Computed values

Q: What does r2SCAN+rVV10 give for CsTlGe2Cl6 (R3)?
A: The volume is 30.1 Å³ per atom.

Task: estimate the DFT (PBE) result for Zr2CoRhBi2 (I-42d).
Answer: density 9.94 g/cm³, energy above competing phases 9 meV/atom and cohesive energy 5.26 eV/atom

Task: estimate the r2SCAN+U result for SrCo3O6 (C2).
Answer: largest atomic moment 1.04 μB, magnetisation 0.00 T and lead of parallel spins over the best other order -4 meV per magnetic atom

Task: estimate the r2SCAN+D3(BJ) result for a sheet of Sn2PtS4Se2 (C2/m) (2 layers).
Answer: cleavage energy 0.32 J/m²

Q: What does r2SCAN+rVV10 give for LiAlCl4 (Pmn21)?
A: The volume is 24.4 Å³ per atom.
When LiAlCl4 (P21/c) is measured, the volume is 24.63 Å³/atom (diffraction).

Task: estimate the r2SCAN+rVV10 result for NaSnBi (P6_3mc).
Answer: volume 32.6 Å³ per atom

Task: estimate the r2SCAN+rVV10 result for BaAl2Se4 (P4/nbm).
Answer: change of the mean refractive index with pressure 25.95 10⁻³ per GPa, largest stress-optic coefficient 18.15 per TPa, largest acousto-optic figure of merit for longitudinal sound 29.1 10⁻¹⁵ s³/kg and largest Brillouin figure n⁷p²/ρv 590.2 10⁻⁹ m² s/kg

Task: estimate the PET-MAD-S 1.6+D3(BJ) (machine-learned potential) result for a freestanding sheet of In4Se3S (Pmn2_1) (2 ML).
Answer: cleavage energy 0.31 J/m²

Task: estimate the mBJ result for xenotime yttrium phosphate (I4_1/amd).
Answer: computed band gap 7.55 eV
When it is measured, the optical gap is 8.55 eV (powder, 7 K, exciton peak in VUV luminescence excitation spectrum).

Q: What does r2SCANh give for LiCaFeN2 (P2_1/c)?
A: The band gap by r2SCANh is 2.11 eV and the excess of the least direct gap over the band gap by r2SCANh is 0.00 eV.

Q: What does GFN1-xTB (tight binding) give for In3Ga2BN6 (P3m1)?
A: The lowest optical phonon at the zone centre (negative if imaginary) is -256.9 cm⁻¹.

Task: estimate the DFT (PBEsol) result for beryllium (P6_3/mmc) (under an applied pressure of 1.5 GPa).
Answer: density of states within about 0.2 eV of the Fermi level 0.059 states/eV per atom, shear modulus (Hill average) 161.9 GPa, Young's modulus (Hill average) 342.6 GPa, elastic constant C11 327.2 GPa, elastic constant C12 34.61 GPa and elastic constant C13 12.19 GPa
Experiment gives Be (P63/mmc) at ambient pressure a shear modulus of 138 GPa (polycrystal, structural-grade sheet), a Young's modulus of 293 GPa (polycrystal, commercial sheet), a C11 of 292 GPa (single crystal) and a C13 of 14 GPa (single crystal, 298 K, adiabatic). Experiment gives Be (hcp, P63/mmc) at ambient pressure a C12 of 26.7 GPa (single crystal, 298 K).

Task: estimate the r2SCAN meta-GGA result for CaPbF6 (Fm-3m).
Answer: formation energy -2.91 eV per atom

Task: estimate the DFT (PBE) result for Tl (P63/mmc).
Answer: lowest optical phonon at the zone centre (negative if imaginary) 30.21 cm⁻¹

Q: What does HSE06 hybrid DFT give for Na3Li(CO3)2 (C2/m)?
A: The computed least direct gap is 6.36 eV.

Task: estimate the r2SCAN+U result for szmikite (MnSO4·H2O).
Answer: density 2.91 g/cm³ and energy above competing phases -20 meV/atom
In experiments on MnSO4·H2O (C2/c), the density is 2.95 g/cm³ (szmikite).

Q: What does DFT (PBEsol) give for tetragonal lead titanate (-2% biaxial strain parallel to (001)) (remark: doubtful)?
A: The mean electron effective mass is 0.92 electron masses.

Q: What does r2SCAN+rVV10 give for Pd3S4Cl2 (C2/m)?
A: The density is 4.73 g/cm³ and the cohesive energy is 3.60 eV/atom.

Q: What does DFT (PBEsol) give for ScNi (Pm-3m) (under an applied pressure of 4 GPa)?
A: The volume is 14.8 Å³ per atom.
Experimentally, ScNi (Pm-3m) at ambient pressure has a volume of 15.94 Å³/atom (diffraction).

Task: estimate the vdW-DF-cx result for ZrNbMoC2 (R3m).
Answer: density of states within about 0.2 eV of the Fermi level 0.299 states/eV per atom

Q: What does DFT (PBEsol) give for B2NAs (P-4m2) (under an applied pressure of 3 GPa)?
A: The lowest optical phonon at the zone centre (negative if imaginary) is 304.4 cm⁻¹.

Q: What does DFT (PBEsol) give for B3AlP4 (P3m1) (remark: without LO-TO splitting)?
A: The highest zone-center phonon frequency is 745 cm⁻¹.

Task: estimate the r2SCAN meta-GGA result for Ta4NiP2 (Cmcm).
Answer: net magnetic moment 0.00 μB per atom

Task: estimate the r2SCAN, of the electrons alone, at long wavelengths result for Sr3O(O2)2 (I4/mmm).
Answer: refractive index 1.811 and birefringence 0.099